[r2SCAN] PtNi3Ca2As4 (No. 115): V/N = 16.8 A^3/atom
[r2SCAN+rVV10] SrGe3Se4 (No. 6): energy separation ΔE to the next valence band = 0.16 eV
[r2SCAN] PtPd14V (No. 123): electronic density of states at the Fermi level N(E_F) = 1.22 per eV per atom
[r2SCAN+U] Mo2La5O12 (No. 1), at 600 K: κ_L = 2.4 W/m·K, monoisotopic lattice thermal conductivity = 2.4 W/m·K, polycrystalline lattice thermal conductivity (100 nm grain size) = 2.0 W/m·K, thermal diffusivity due to phonons = 0.94 mm²/s, C_V/V = 2.52 MJ/(m³ K), heat-capacity-weighted anharmonic linewidth (% of frequency) = 6.2
[r2SCAN+rVV10 with HSE06 band edges] P4/mbm Hf3Ge2(110) contact on Immm CsS(101) (remark: this method failed a lab check: a barrier's change between two metals on one substrate): n-type Schottky barrier = 0.696 eV, p-type Schottky barrier = 2.01 eV
[HSE06] W2CoLa2Sr2O12 (No. 166): calculated min. direct gap = 3.15 eV, calculated E_g (with SOC) = 2.90 eV
[HSE06] C16H22O14P4Pr2 (No. 2) (remark: 4f levels left out): calculated min. direct gap = 4.70 eV
[PBEsol] WMo2 (P-1), at 15 GPa: V/N = 14.8 A^3/atom
[r2SCAN] orthorhombic lead antimonate (No. 46): maximum Pockels coefficient r_max = 2.14 pm/V, largest product of the cubed refractive index and the Pockels coefficient = 24.1 pm/V, maximum n³r/ε with ε along the applied field = 1.07 pm/V
[r2SCAN] ZnPd6 (No. 166): partial DOS of Pd 4d states at E_F per eV and Pd atom = 1.24, partial DOS of Zn 3d states at E_F per eV and Zn atom = 0.019
[r2SCAN with HSE06 band edges] Sn2BaO3 (No. 15), antimony-for-tin substitution (remark: further charges may be stable): ZPL (h⁺ capture at q = 0) = 1.20 eV, d_FC (hole capture, initial charge state 0) = 0.38 eV, average phonon energy ⟨ħω⟩ for hole trapping at a defect of charge 0 = 44 meV, lower limit of the Huang-Rhys parameter for hole capture at q = 0 = 8.7, classical barrier for nonradiative hole capture in charge state 0 = 0.44 eV, vertical emission energy for radiative hole capture by the 0 state = 0.82 eV
[r2SCAN+rVV10] AuBaSb (No. 109): electronic density of states at the Fermi level N(E_F) = 0.034 per eV per atom
[HSE06] Al2BaGeS6 (No. 1): ε_inf = 4.74, n = 2.18, optical anisotropy Δn = 0.065, reflectance in the transparent region below the gap = 0.137, electronic polarizability α_e = 31.2 Å³ per formula unit
[r2SCAN shifted to the HSE06 gap] ScYS3 (No. 62): direct-transition absorption onset at α = 1 × 10⁴ cm⁻¹ = 3.08 eV, calculated absorption edge offset above E_g = 0.32 eV, direct-transition absorption onset at α = 10 × 10⁴ cm⁻¹ = 3.34 eV, direct optical absorption coefficient α at λ = 589 nm = 0.00 per μm, limiting efficiency of a 0.5-micrometre-thick solar cell based on the direct absorption spectrum = 3.6 %
[LDA (VWN)] CdBi2S4 (R-3m): calculated min. direct gap = 0.900 eV
[HSE06 + SOC] NaHgPO4 (Cmcm), electrons: max. power factor/τ (T = 300 K) = 3.2 ×10¹⁰ W/(m K² s), max. power factor/τ (T = 600 K) = 8.9 ×10¹⁰ W/(m K² s), max. power factor/τ (T = 900 K) = 16 ×10¹⁰ W/(m K² s)
[HSE06] IrRh3Ca2 (No. 194): calculated E_gap = 0.00 eV
[r2SCAN] InZrHf6 (No. 38): real part of the dielectric constant at a wavelength of 633 nm = -1.9, absorptive part ε_2 of the complex permittivity for 633 nm light = 24
[r2SCAN+rVV10] amorphous Hf25.7Y12.6O44.4N17.3 (remark: a learned potential made the glass; this method failed its lab check; its conductivities tend to be low): Allen–Feldman thermal conductivity κ_AF at 300 K = 0.799 W/m·K, α(300 K) = 0.338 mm²/s
[r2SCAN] PdMnCuO4 (No. 74): mean local plus induced spin moment per Mn atom = 3.95 Bohr magnetons
[HSE06+D3] indium sulfide (In2S3) (No. 166): V/N = 21.4 A^3/atom; vs experiment: In2S3 (R-3c): volume 21.83 Å³/atom (diffraction)
[r2SCAN + SOC] MgCa2BaSi2O8 (No. 164), positive charge carriers (holes): Seebeck coefficient (1e+18 cm⁻³ doping, 600 K) = 781 uV/K, Seebeck coefficient (1e+19 cm⁻³ doping, 600 K) = 583 uV/K, Seebeck coefficient (1e+20 cm⁻³ doping, 600 K) = 386 uV/K, Seebeck coefficient (1e+21 cm⁻³ doping, 600 K) = 205 uV/K
[r2SCAN] Al4ZnCu3Sr2 (No. 115): reflectivity at 450 nm = 60 %, reflectivity at 550 nm = 63 %, reflectivity at 633 nm = 69 %, reflectivity at 650 nm = 70 %
[HSEsol] Eu3Sb4S9 (No. 62): lattice parameter a = 16.323 Å, lattice constant b = 3.922 Å, c lattice constant = 23.747 Å; vs experiment: a = 16.495, b = 4.031, c = 23.843 Å (diffraction, on the paper's own axes)